First-principles data

Sr8CrRh3O16 [I-42m]
functional: DFT-HSE06
theoretical energy gap: 0.94 eV

Tl₃PbCd₂F₉ [P3̄m1]
functional: DFT-r2SCAN
in-plane (ab) hole effective mass: 1.6 m0
effective mass of holes in the c direction: 1.6 m0

ZrC₅H₅Br₃ [P1̄]
functional: r2SCAN+rVV10
zirconium 4d occupation number per atom: 2.5
carbon 2p occupation number per atom: 3.1
hydrogen 1s occupation number per atom: 0.7
DOS-weighted average of E − E_VBM over occupied H 1s states: -6.05 eV
bromine 4p occupation number per atom: 5.4
DOS-weighted average of E − E_VBM over occupied Br 4p states: -2.00 eV

ZrTi₂S₃Se₃ [P3m1]
functional: rVV10
lowest Γ-point phonon frequency excluding acoustic modes (imaginary reported as negative): 23.98 1/cm

WMn₂Al(110) slab [Fm3̄m], film 8.3 angstroms in thickness
functional: DFT-r2SCAN
DOS near EF (about ±0.2 eV): 0.462 states/eV per atom
spin polarization near EF: -73.54 %
maximum site-projected spin moment: 3.002 Bohr magnetons

YAl₃O₆ [C2/c], neutral vacant yttrium site, Y-rich chemical potentials
functional: DFT-r2SCAN
unrelaxed E_form: 16.20 eV
Δμ_tot: 3 Bohr magnetons

Rh₇Ge [Fm3̄m]
functional: DFT-r2SCAN
electric field gradient Vzz at Ge: 0.00 ×10²¹ V/m²

SnPtO₄ [Cmmm]
functional: rSCAN
remark: doubtful: the gap is so narrow that the bands may be crossed or inverted
theoretical energy gap: 0.13 eV

ScFeCo2C [P4/mmm]
functional: DFT-r2SCAN
scandium 3d occupation number per atom: 1.9
occupied Sc 3d band center relative to the Fermi level: -2.25 eV
iron 3d occupation number per atom: 6.8
occupied Fe 3d band center relative to the Fermi level: -2.14 eV
cobalt 3d occupation number per atom: 7.8
occupied Co 3d band center relative to the Fermi level: -2.08 eV

La₂Ni₄AgP₃ [P4̄m2]
functional: DFT-r2SCAN
absorptive part ε2 of the interband dielectric function averaged from 800 to 2500 nm: 24

ZnTiSb(PO₄)₃ [R3c]
functional: DFT-r2SCAN
electric field gradient Vzz at P: -2.73 ×10²¹ V/m²
P-site field-gradient asymmetry parameter: 0.68

SbOSe [C2]
functional: r2SCAN+rVV10
compression modulus: 22 GPa

ScTi₂Ir₉ [P4/mmm]
functional: DFT-r2SCAN
volume: 14.5 A^3/atom

body-centered cubic Pd
functional: DFT-PBEsol
volume: 14.7 A^3/atom
experimental value: Pd (Fm-3m): volume 14.75 Å³/atom (diffraction)

MgIrSn2 [Cmcm]
functional: DFT-r2SCAN
elastic shear modulus: 49.2 GPa
elastic modulus (E): 128 GPa
transverse contraction ratio: 0.30
crystal density: 9.24 g cm⁻³
bulk modulus −V(∂P/∂V): 107 GPa
elastic anisotropy index Aᵁ: 0.44

ZrIrCoAl [F4̄3m]
functional: HSE12s
lowest Γ-point phonon frequency excluding acoustic modes (imaginary reported as negative): 162.5 1/cm

VPt₃ [P6₃/mmc]
functional: DFT-r2SCAN
spin polarization near EF: 49.45 %
modulus of rigidity (Hill average): 84.56 GPa
polycrystalline Young's modulus (Hill): 228.9 GPa
elastic stiffness constant C11: 402.8 GPa
elastic stiffness constant C12: 199.6 GPa
elastic stiffness constant C13: 184.8 GPa

As₂Se₃ [P3̄m1]
functional: evGW0@PBEsol
theoretical energy gap: 0.75 eV
experimental value: As2Se3 (amorphous): optical gap 1.76 eV (Tauc plot)

BaSr₄Au₂O₈ [I4/mmm]
functional: DFT-r2SCAN
electron density-of-states effective mass: 0.60 m0
NC (300 K): 1.2e+19 cm^-3
energy of the next conduction band above the lowest one: 1.28 eV
valence-band hole effective mass: 1.7 m0
density of states effective mass of holes: 1.8 m0
Nv at room temperature: 5.8e+19 cm^-3

PdCuIn2Sn4 [P2/m]
functional: DFT-PBEsol
DOS near EF (about ±0.4 eV): 0.446 states/eV per atom

LaMnGa₆ [P4/mmm]
functional: DFT-r2SCAN
ε2 at 0.5 eV excluding the intraband (Drude) term: 78
ε2 at 0.75 eV excluding the intraband (Drude) term: 50
ε2 at 1 eV excluding the intraband (Drude) term: 34
ε2 at 1.25 eV excluding the intraband (Drude) term: 34
ε2 at 1.5 eV excluding the intraband (Drude) term: 31
ε2 at 2 eV excluding the intraband (Drude) term: 26

InGa2F9 [P321], electrons
functional: r2SCAN+SOC
Seebeck coefficient S at T = 900 K and doping concentration 1e+18 cm⁻³: -553 uV/K
Seebeck coefficient S at T = 900 K and doping concentration 1e+19 cm⁻³: -356 uV/K
Seebeck coefficient S at T = 900 K and doping concentration 1e+20 cm⁻³: -171 uV/K

LiAlSi₇As₂ [P3̄m1]
functional: DFT-r2SCAN
density of states at the Fermi level: 0.145 per eV per atom

Ba₂₄CrHf₅O₃₆ [P1̄]
functional: DFT-r2SCAN
remark: the magnetic order is undecided
site magnetic moment (max.): 1.70 Bohr magnetons
saturation magnetic polarisation Js: 0.02 T
energy of the lowest non-ferromagnetic order relative to the ferromagnetic state: 0.0 meV per magnetic atom